Calculated properties

- lead metaantimonate (PbSb2O6) (P-31m, #162), pressurized to 5 GPa: HSE06@PBE theoretical energy band gap 3.1 eV; vs experiment: PbSb2O6 (P-31m) at ambient pressure: band gap 3.54 eV (powder, UV-vis diffuse reflectance)
- Tl2CdSnTe4 (I-42m): HSE06 hybrid DFT theoretical energy band gap 0.8 eV
- fcc copper, biaxially strained by +0.5% in the (110) plane: r2SCAN meta-GGA theoretical energy band gap 0.0 eV; vs experiment: unstrained Cu (Fm-3m): band gap 0 eV (a metal, no gap)
- BaMn2PN (Cmcm): HSE06 hybrid DFT theoretical energy band gap 1.1 eV
- Tl4CdI6 (P4/mnc, #128), lattice parameters and atomic positions from r2SCAN+rVV10: G0W0@HSE06 theoretical energy band gap 3.4 eV; vs experiment: band gap 2.8 eV (direct)
- LaIr3O6 (C2/m, #12): HSE06 hybrid DFT theoretical energy band gap 3.3 eV
- La2Ir2GeSi (P4mm, #99): GGA-PBEsol theoretical energy band gap 0.0 eV
- Ba2WMoO8 (I-4, #82): HSE06 hybrid DFT theoretical energy band gap 5.7 eV
- BaCuAlGe2 (I-4m2): r2SCAN meta-GGA theoretical energy band gap 0.0 eV
- C16H16CaO5S (Cmc2_1, #36): HSE06 hybrid DFT theoretical energy band gap 5.0 eV
- SiC (P-4m2), +1% biaxial strain in the (001) plane: r2SCAN meta-GGA theoretical energy band gap 0.0 eV; vs experiment: unstrained SiC (phase not stated): band gap 2.9 eV
- CaIr4As12 (Im-3, #204): r2SCAN meta-GGA theoretical energy band gap 0.0 eV
- cubic perovskite calcium titanate: HSE06 hybrid DFT theoretical energy band gap 3.4 eV; vs experiment: CaTiO3 (orthorhombic perovskite, Pnma): band gap 3.5 eV
- Na5NbO5 (C2/c, #15): r2SCAN meta-GGA theoretical energy band gap 3.1 eV
- CsNa2SbS4 (I-42m, #121): DD-r²SCANH theoretical energy band gap 4.7 eV
- UTiF6 (Immm, #71): HSE06 hybrid DFT theoretical energy band gap 1.6 eV